Simulation summary

According to HSE06, tin-site antimony (Sb_Sn) in 2H-SnS2 has a (+1/0) defect level above the top of the valence band of 1.50 eV, a (+1/0) defect level below the bottom of the conduction band of 0.82 eV, a (0/−1) defect level above the top of the valence band of 1.84 eV and a (0/−1) defect level below the bottom of the conduction band of 0.48 eV.

According to r²SCAN + spin-orbit coupling, n-type carriers in aluminate sodalite Sr4Al6O12S has a Seebeck coefficient at 600 K and a carrier concentration of 1e+18 cm⁻³ of -476 μV/K, a Seebeck coefficient at 600 K and a carrier concentration of 1e+19 cm⁻³ of -281 μV/K and a Seebeck coefficient at 600 K and a carrier concentration of 1e+20 cm⁻³ of -112 μV/K.

According to r²SCAN+rVV10, Gd2H2Br3Cl (P3m1, #156) has a Weiss temperature θ_W of -18 K.

At the r²SCAN with HSE06 band edges level, Mo3Lu on amorphous ZrO2 (remark: a learned potential made the glass; doubtful) shows a Schottky barrier Φ_p of 4.18 eV.

At the r2SCAN level, a (101)-oriented surface of scheelite-type NaReO4 (terminated by Na over O) shows a directionally averaged tensile surface stress of 0.0 N/m.

At the r²SCAN with HSE06 band edges level, copper-site cobalt (Co_Cu) in Rb2Cu2TiS4 (P42/mcm, #132) (in the growth that favours it most) (remark: further charges may be stable) shows a formation energy (E_F = E_g/2) of 0.01 eV.

At the HSE06 level, ScCr(BO3)2 (R-3, #148) shows a max abs(m) in Cr atomic spheres of 2.50 Bohr magnetons.

According to r²SCAN+rVV10, C4H6ClLiN2 (Pca21) has an electron effective mass m* of 4.50 m0.

According to r2SCAN, a (113)-oriented surface of SrTi2O5 (Cmcm, #63) has a surface energy per unit area of 0.79 J/m2.

According to r2SCAN, Sr4PtZr3O12 (P-1, #2) has a first-order pressure coefficient of the electronic gap of 22.6 meV/GPa, a computed derivative of the band gap with respect to ln V of -3.77 eV, a computed logarithmic volume derivative of the minimum direct bandgap of -3.81 eV and a bulk modulus of elasticity of 166 GPa.

At the r2SCAN level, HfMnGe (P-62m, #189) (remark: doubtful: two programs disagree under PBEsol) shows a unit-cell edge length a of 6.754 Å. In experiments on it, a = 6.699, c = 3.803 Å.

At the HSE06 level, C6H17NO2P2 (P-1, #2) shows a computed E_g of 6.19 eV.